Calculated properties

tetrahedral lithium iron(III) oxide
functional: r2SCAN+U
ω_max: 729 cm-1
frequency of the uppermost LO branch as q → 0: 728 cm-1
⟨ω_ph⟩: 386 cm-1
first-moment Debye temperature: 741 K
width of the largest phonon bandgap: 65 cm-1
zero-point energy: 71.9 meV/atom
experiment: LiFeO2 (alloy, Fm-3m): Debye temperature 592 K (calorimetric, T³ term of low-temperature heat capacity)